Calculated properties

Formula & Space group & Case & Functional & Remark & Highest phonon wavenumber at q = 0 (without LO–TO splitting) [cm⁻¹] & experiment \\
\hline
cubic cesium silver bismuth bromide & Fm-3m & - & PBEsol & without LO-TO splitting & 175 & highest zone-centre phonon = 177 cm⁻¹ (by Raman spectroscopy, on a single crystal) \\
rhombohedral Rb2PtI6O18 & R-3 & - & r²SCAN & without LO-TO splitting & 817 & - \\
orthorhombic GaPtNiCa2 & Imm2 & at a pressure of 4.5 GPa & MACE-MPA-0 (machine-learned potential) & without LO-TO splitting & 215 & - \\
Mo3CAs & Cmcm & - & PBEsol & without LO-TO splitting & 771 & - \\
AuRhGeS4 & Imma & - & MACE-MPA-0 (machine-learned potential) & without LO-TO splitting & 366 & - \\
rhombohedral Sc3LaO6 & R-3 & - & MACE-MPA-0 (machine-learned potential) & without LO-TO splitting & 585 & - \\
tetragonal NiVZr2Ge2 & P-4m2 & - & PBEsol & without LO-TO splitting & 314 & - \\
tetragonal Zn2Hg2BeSe5 & I-4m2 & - & PBEsol & without LO-TO splitting & 468 & - \\
H4SnNCl3 & R3 & at 4.5 GPa & MACE-MPA-0+D3(BJ) (machine-learned potential) & without LO-TO splitting & 3294 & - \\
trigonal Ni2AlMo3 & P3m1 & - & PET-OMat-S (machine-learned potential) & without LO-TO splitting & 360 & - \\
tetragonal Pt9FeTi2 & P4/mmm & - & EAM (force field) & not the ground state; without LO-TO splitting & 245 & - \\
tetragonal Pb4Ag3AuBa2 & P-4m2 & - & PET-OMAD-S (machine-learned potential) & without LO-TO splitting & 143 & - \\
Mg2ZnO3 & I4/mmm & +0.5% biaxial strain in the (100) plane & PBEsol & without LO-TO splitting & 552 & - \\
ZrTaSe2Te2 & P3m1 & on the lattice of ZrPtSe2Te2 & r²SCAN+rVV10 & without LO-TO splitting & 245 & - \\
rock-salt magnesium selenide & Fm-3m & +5.4% shear deformation between [110] and [001] & PBEsol & without LO-TO splitting & 191 & - \\
ε-NiIn & P6/mmm & - & r²SCAN & without LO-TO splitting & 245 & - \\
Ti3Zn2Cd & Cmmm & on the lattice of Ti3Zn2Ga & PBEsol & without LO-TO splitting & 283 & - \\
beta-MgMoO4 & C2/m & - & r²SCAN & without LO-TO splitting & 990 & - \\
VCoSi & F-43m & +2.4% biaxial strain in the (001) plane & LDA & without LO-TO splitting & 383 & - \\
rhombohedral Mn3B7O13F & R3c & - & r²SCAN+U & without LO-TO splitting & 1390 & - \\
orthorhombic Zn2Pt2IrNiTa2 & C222 & ε_biax = +0.8% in the (001) plane & r²SCAN & without LO-TO splitting & 223 & - \\
BaSr4La & Amm2 & - & PET-OMat-S (machine-learned potential) & without LO-TO splitting & 95 & - \\
rhombohedral NiPd2Co5 & R3m & - & PET-OMat-S (machine-learned potential) & without LO-TO splitting & 276 & - \\
AgMnSe2 & I-42d & - & MACE-MPA-0 (machine-learned potential) & not the ground state; without LO-TO splitting & 209 & - \\